compound & symmetry & case & experimental value & method & remark & result \\
\hline
tetragonal Ag$_{2}$AuNi & P4/mmm & at 6 GPa & - & HISS+SOC & doubtful: the average over energy may be far from the value at the Fermi level itself, and can even change the other way & density of states within about 0.2 eV of the Fermi energy 0.284 states/eV per atom \\
Cu3Au-type CrPt$_{3}$ & - & - & ordered moment 2.88 μB (for Cr, polarized neutron diffraction) & MN15-L & - & density of states within about 0.2 eV of the Fermi energy 1.300 states/eV per atom; average Fermi velocity 3.381 10⁵ m/s; spin polarisation near the Fermi level 52.63 %; largest atomic spin magnetic moment 3.625 Bohr magnetons \\
Ba4PtNi & C2/m & on the lattice of Ba4PtPd & - & r2SCAN+rVV10 & - & density of states within about 0.2 eV of the Fermi energy 0.502 states/eV per atom \\
tetragonal NbSbTi$_{2}$ & P4/mmm & - & - & LDA & - & density of states within about 0.2 eV of the Fermi energy 0.821 states/eV per atom; average Fermi velocity 3.034 10⁵ m/s \\